Simulation summary

SOGGA gives hexagonal GaTe (space group #194) (-2.4% [1-100] uniaxial strain) (remark: doubtful: the gap is so narrow that the bands may be crossed or inverted) a calculated minimum direct band gap of 0.818 eV. In experiments on GaTe (P63/mmc), the smallest direct gap is 1.45 eV (film, optical transmission).

HISS+SOC predicts that KSnH (potassium tin hydride) (space group #11) has a calculated minimum direct band gap of 0.987 eV and a hole effective mass (harmonic mean over directions) of 0.409 mₑ.

r²SCAN0 predicts that K2BaSrI6 (potassium barium strontium iodide) (space group #146) (-0.5% isotropic strain within the (0001) plane) has a calculated minimum direct band gap of 6.123 eV.

HSE06 hybrid DFT gives Al6As5Sb (space group #115) (at p = 2 GPa) a calculated minimum direct band gap of 1.684 eV.